| Crystal | Symmetry | Functional | Result |
|---|---|---|---|
| barium hafnium nitride (Ba4HfN4) | P-1, triclinic | r²SCAN | bulk modulus B 55.2 GPa |
| NaCl-type magnesium selenide | - | a hybrid's calculation of manganese's light (HSE06 ΔSCF on r2SCAN+U's structure, scaled to measurement) | Mn²⁺ emission energy 1.961 eV |